When K2ZnCl4 (I4/mmm) is calculated with r2SCAN+D3(BJ)-ATM, the volume is 26.1 Å3/atom. When K2ZnCl4 (Pna21) is measured, the volume is 28.60 Å³/atom (diffraction).
When Cs2AgGaCl6 (Fm-3m) is calculated with PBEsol, the volume is 26.1 Å3/atom.
We ran r2SCAN on TiMoGaC (P63mc, no. 186) and found that its volume is 13.3 Å3/atom.
When TiCr2In (Pmma, no. 51) is calculated with r2SCAN, the volume is 16.3 Å3/atom.
We ran r2SCAN on Ca4CoN4 (I4/m, no. 87) and found that its volume is 14.8 Å3/atom.
When Na2LaBiTe3S (Pm, no. 6) is calculated with LDA, the volume is 29.5 Å3/atom.
When TlHf3N2 (P63/mmc, no. 194) is calculated with r2SCAN, the volume is 15.1 Å3/atom.
When CaCdO2 (P4/mmm, no. 123) is calculated with r2SCAN0, the volume is 13.1 Å3/atom.
We ran PBEsol on CaCo2Si2 (I4/mmm, no. 139) (-2.4% biaxial strain in the (001) plane) and found that its volume is 14.1 Å3/atom.
When TiGeO3 (I4/m, no. 87) is calculated with r2SCAN+U+rVV10, the volume is 13.7 Å3/atom.
When V2CrPt8 (C2/m) is calculated with r2SCAN, the volume is 14.8 Å3/atom.
When Nb3Ru4Cu (I4/mmm) is calculated with HSE12, the volume is 14.8 Å3/atom.